LiN3 [C2/m, no. 12]
functional: MS2, Reuss's bound, as under hydrostatic pressure
bulk modulus B0: 29 GPa
experiment: bulk modulus = 19.1 GPa (equation of state)

SrZrO2Te [P4mm]
functional: GGA-PBEsol
bulk modulus B0: 88 GPa

Ga4InCuSe8 [P-42m, no. 111]
functional: r2SCAN+rVV10
bulk modulus B0: 47 GPa

Zr7S12 [P-1, no. 2]
functional: r²SCAN
bulk modulus B0: 57 GPa

Zr2Nb4Mn12Ga9C9 [C2/m]
functional: GGA-PBEsol
bulk modulus B0: 183 GPa

PtSrBa3 [C2/m, no. 12]
functional: r2SCAN+rVV10
bulk modulus B0: 12 GPa

Al3NP2 [Imm2, no. 44]
functional: r²SCAN
bulk modulus B0: 115 GPa

Ga(SO4)F [P-1]
functional: r²SCAN
bulk modulus B0: 68 GPa

ordered Ge0.5SiSn0.5C [P3m1, no. 156]
functional: PET-OMat-S (machine-learned potential)
bulk modulus B0: 108 GPa

BeZn4SeTe4 [R3m]
functional: PET-OMAD-S+D3(BJ) (machine-learned potential)
bulk modulus B0: 58 GPa

K2CsO [P-1, no. 2]
functional: r2SCAN+rVV10
bulk modulus B0: 6 GPa

TaRbSBr4 [C2, no. 5]
functional: r2SCAN+rVV10
bulk modulus B0: 15 GPa